First-principles data

Crystal & Space group & Case & experiment & Theory & Remark & Highest Γ-point phonon frequency [1/cm] \\
\hline
HgPbO$_{2}$ & R-3m, No. 166 & - & - & PBEsol & without LO-TO splitting & 621 \\
B2 RuAl & Pm-3m & at 10 GPa & - & PBEsol & without LO-TO splitting & 348 \\
Bi$_{2}$PbS$_{4}$ & Pnma, No. 62 & - & - & r2SCAN & without LO-TO splitting & 296 \\
B1 RbI & - & - & RbI (Fm-3m): highest zone-centre phonon 76 cm⁻¹ (film, far-infrared transmission) & r2SCAN+rVV10 & without LO-TO splitting & 82 \\
NaNGeO & R3m, No. 160 & - & - & MACE-MPA-0 (machine-learned potential) & without LO-TO splitting & 879 \\
gamma-AlTi & - & (001) plane strained biaxially by +1.5% & - & MEAM (force field) & without LO-TO splitting & 380 \\
cubic TaNaO$_{3}$ & Pm-3m, No. 221 & - & - & r2SCAN+rVV10 & without LO-TO splitting & 598 \\
RbOH·H$_{2}$O & Cm, No. 8 & - & - & r2SCAN & without LO-TO splitting & 3573 \\
hexagonal NbB$_{2}$ & - & +2% uniaxial deformation along [11-20] & - & PBEsol & without LO-TO splitting & 802 \\
VZrC2 & P-6m2 & - & - & r2SCAN & without LO-TO splitting & 755 \\
TaO2(OCN) & Pc & - & - & r2SCAN & without LO-TO splitting & 2289 \\
B2 AuY & - & - & - & MACE-MPA-0 (machine-learned potential) & without LO-TO splitting & 88 \\
Na2HgI4 & I-42m & - & - & r2SCAN+rVV10 & without LO-TO splitting & 166 \\
SrCs$_{3}$Cl$_{5}$ & Cm, No. 8 & - & - & PBEsol & without LO-TO splitting & 183 \\
LiPGeO$_{4}$ & I-4, No. 82 & - & - & PBEsol & without LO-TO splitting & 959 \\
rocksalt SrO & - & at p = 12 GPa & SrO (Fm-3m) at ambient pressure: highest zone-centre phonon 227 cm⁻¹ (infrared dielectric response) & PBE & without LO-TO splitting & 256 \\
Ga$_{2}$Ni & P-3m1, No. 164 & - & - & r2SCAN & without LO-TO splitting & 244 \\
cubic perovskite HgCsF$_{3}$ & - & - & - & PBEsol & without LO-TO splitting & 361 \\
alpha-alane (AlH$_{3}$) & - & at p = 6 GPa & - & LDA & without LO-TO splitting & 1985 \\
rocksalt TaC & Fm-3m, No. 225 & at p = 5 GPa & - & PBE & without LO-TO splitting & 562 \\
Na2Te & Fm-3m & at 3 GPa & - & PBEsol & without LO-TO splitting & 185 \\
Ti$_{2}$CAs & R-3m, No. 166 & - & - & r2SCAN & without LO-TO splitting & 560 \\
VScO$_{4}$ & P2/c, No. 13 & - & VScO4 (I41/a): highest zone-centre phonon 826.1 cm⁻¹ (powder, Raman) & r2SCAN+rVV10 & without LO-TO splitting & 869 \\
ScAu2Al & Fm-3m & - & - & PBEsol & without LO-TO splitting & 238 \\